| Crystal | Space group | Functional | Energy of Mn²⁺'s emission [eV] |
|---|---|---|---|
| magnesiotaaffeite-2N'2S (Mg3BeAl8O16) | - | a hybrid's calculation of manganese's light (HSE06 ΔSCF on r²SCAN+U's structure, scaled to measurement) | 2.39 |
| orthorhombic SrCaZnF6 | #36 | a hybrid's calculation of manganese's light (HSE06 ΔSCF on r²SCAN+U's structure, scaled to measurement) | 2.00 |
| rhombohedral CsCaPO4 (cesium calcium phosphate) | #146 | a hybrid's calculation of manganese's light (HSE06 ΔSCF on r²SCAN+U's structure, scaled to measurement) | 2.48 |
| brucite magnesium hydroxide | #164 | a hybrid's calculation of manganese's light (HSE06 ΔSCF on r²SCAN+U's structure, scaled to measurement) | 1.58 |
| clinopyroxene CaZnGe2O6 | - | a hybrid's calculation of manganese's light (HSE06 ΔSCF on r²SCAN+U's structure, scaled to measurement) | 1.85 |
| tetragonal BaZnF4 (barium zinc fluoride) | #88 | a hybrid's calculation of manganese's light (HSE06 ΔSCF on r²SCAN+U's structure, scaled to measurement) | 2.08 |